Formula; Space group; Case; Theory; Remark; Result; measured
Ag4SiGeS6; Cm; -; PET-OMAD-S (machine-learned potential); -; "shear modulus (Hill average) 15.74 GPa; Young's modulus (Hill average) 43.43 GPa; highest zone-centre vibration of the computed cell 546.3 cm⁻¹; energy of mixing from Ag2GeS3 and Ag2SiS3 in the Cmc21 structure -0.149 meV/atom; Poisson's ratio (Hill average) 0.380; longitudinal speed of sound in a polycrystal 4.129 km/s"; -
RhSnSbO6; P42nm; -; HSE06; -; calculated band gap 2.65 eV; -
MnGa2; P4/mmm; (102) surface; r2SCAN; -; work function 4.46 eV; -
HfZrVTe6; Cm; AFM stacking of FM (010) layers; r2SCAN+D3(BJ); -; volume 29.1 Å³/atom; -
ordered In0.2Ga0.4Al0.4; P4/mbm; -; r2SCAN; -; "width of hyperbolic range 0.00 eV; mean interband ε2 from 800 to 2500 nm 94"; -
LiSrCuGeSe4; I-4; (100)-oriented surface; r2SCAN+rVV10; -; surface ionization energy 5.31 eV; -
Mg6TeS4Se; Cm; -; r2SCAN; -; "lowest optical phonon at the zone centre (negative if imaginary) 68.70 cm⁻¹; mean electronic relative permittivity 4.123; long-wavelength refractive index (mean over directions) 2.030"; -
Hf2V4Ga3N3; C2/c; -; r2SCAN; -; "nearest neighbours (V–N) 2.01 Å; nearest neighbours (Hf–N) 2.19 Å; nearest neighbours (Ga–Ga) 2.67 Å"; -
MgGeN2; R-3m; under biaxial strain of +3% in the (10-10) plane; PBEsol; -; "lowest optical phonon at the zone centre (negative if imaginary) 170.0 cm⁻¹; mean lattice thermal conductivity at 300 K 10.66 W/(m K); lattice thermal conductivity across the c axis at 300 K 12.06 W/(m K); lattice thermal conductivity along the c axis at 300 K 7.854 W/(m K); mean lattice thermal conductivity at 300 K with a single isotope of each element 10.99 W/(m K)"; -
Pd8Al2Te; C2/m; -; r2SCAN; -; "shear modulus 33.9 GPa; Young's modulus 93.8 GPa; Poisson ratio 0.38; density 9.93 g/cm³; hydrostatic bulk modulus 123 GPa; universal anisotropy index 1.9"; -
Sn2SbSe; P4mm; -; r2SCAN+rVV10; -; "colour CIELAB (L*) 86; colour CIELAB (a*) 1; colour CIELAB (b*) 2; colour CIELAB (C*) 3"; -
K3Y2AcSe6; C2/m; -; r2SCAN+rVV10; -; "calculated least direct gap 2.81 eV; calculated band gap with spin-orbit coupling 2.34 eV"; -
Fe8Co2Si; C2/m; (100) surface, 20.6 Å film; r2SCAN; doubtful: it includes the strain energy of another functional's geometry; surface energy 2.82 J/m2; -
CaSc2O4; Pnma; -; r2SCAN shifted to the HSE06 gap; -; "onset of direct absorption at 1 per μm 5.78 eV; calculated onset above band gap 0.56 eV; onset of direct absorption at 10 per μm 6.39 eV; direct absorption at 589 nm 0.00 per μm; efficiency of an ideal solar cell 0.5 μm thick by direct absorption 0.0 %"; -
orthorhombic GeS; Pnma; -0.8% [001] uniaxial strain; r2SCANh; -; calculated smallest direct gap 1.821 eV; unstrained GeS (Pnma): smallest direct gap 1.6 eV (single crystal, room-temperature absorption)
Cu2BiScSe4; Fmm2; -; PET-OMat-S+D3(BJ) (machine-learned potential); -; volume 25.4 Å³/atom; -